Q: What does r²SCAN give for a random alloy of Zr0.5Y0.5B12 (Fm-3m)?
A: The volume is 7.9 Å³/atom.

Q: What does PET-OMat-S (machine-learned potential) give for Hf₄Co₂NiPt (Pmm2, #25)?
A: The volume is 16.8 Å³/atom.

Task: estimate the PBEsol result for Ti₂SiGe₃ (C2, #5).
Answer: volume 15.1 Å³/atom

Task: estimate the HISS+SOC result for Au₄Sn (I4/m, #87).
Answer: volume 18.2 Å³/atom

Task: estimate the r²SCAN result for V3PtN (Pm-3m).
Answer: volume 12.0 Å³/atom

Task: estimate the r²SCAN result for L12 TaRh3 (Pm-3m).
Answer: volume 14.4 Å³/atom
Measurements on it find a volume of 14.38 Å³/atom (diffraction).

Task: estimate the r²SCAN result for Fe2Pd5Pt2 (C2/m).
Answer: volume 14.6 Å³/atom

Q: What does HSE06 give for KNaSn₂O₂F₆ (Pnma, #62)?
A: The volume is 15.2 Å³/atom.

Task: estimate the HSE06 result for CsRb₂KH₄ (Cmmm, #65).
Answer: volume 27.5 Å³/atom

Task: estimate the r²SCAN+rVV10 result for K₂CaMgP₂ (Ibam, #72).
Answer: volume 27.7 Å³/atom

Q: What does r²SCAN give for MnPtAu6 (C2/m)?
A: The volume is 16.9 Å³/atom.

Q: What does r²SCAN+rVV10 give for NaIrBi (I4/mmm, #139)?
A: The volume is 22.1 Å³/atom.

Q: What does r²SCAN give for Bi₁₄Mo₅O₃₆ (C2, #5)?
A: The volume is 15.2 Å³/atom.

Q: What does r²SCAN give for Ca₂LuInTe₄ (Cmmm, #65)?
A: The volume is 32.8 Å³/atom.

Q: What does r²SCAN+rVV10 give for zirconium trisulfide (ZrS₃) (Cmcm, #63)?
A: The volume is 21.3 Å³/atom.

Q: What does PET-OMat-S (machine-learned potential) give for Li₁₄P₂N₆O₃ (P-3, #147) (biaxial ε∥ = +2.4%, (0001) plane)?
A: The volume is 9.3 Å³/atom.

Q: What does MACE-MPA-0+D3(BJ) (machine-learned potential) give for La4PdO7 (C2/m) (-3% uniaxial strain along [100])?
A: The volume is 15.4 Å³/atom.
In the lab, unstrained La4PdO7 (C2/m) shows a volume of 15.51 Å³/atom (diffraction).

Task: estimate the HSE06 result for BaYNiO₄ (Pnma, #62).
Answer: volume 13.1 Å³/atom

Q: What does r²SCAN give for kesterite Cu₂ZnSiTe₄?
A: The volume is 26.6 Å³/atom.

Task: estimate the vdW-DF-C09 result for CsNaHgS₂ (I-4m2, #119).
Answer: volume 26.5 Å³/atom

Task: estimate the r²SCAN result for ScNi₂SiH (Cmcm, #63).
Answer: volume 11.4 Å³/atom

Q: What does PBEsol give for Zn₂SSe (Cm, #8)?
A: The volume is 20.8 Å³/atom.

Q: What does PBEsol give for GaGe₂Sb (I-42d, #122)?
A: The volume is 25.9 Å³/atom.

Q: What does r²SCAN+rVV10 give for BaTm₂Te₄ (Pnma, #62)?
A: The volume is 34.3 Å³/atom.
Experiment gives BaTm2Te4 (Pnma) a volume of 34.16 Å³/atom (diffraction).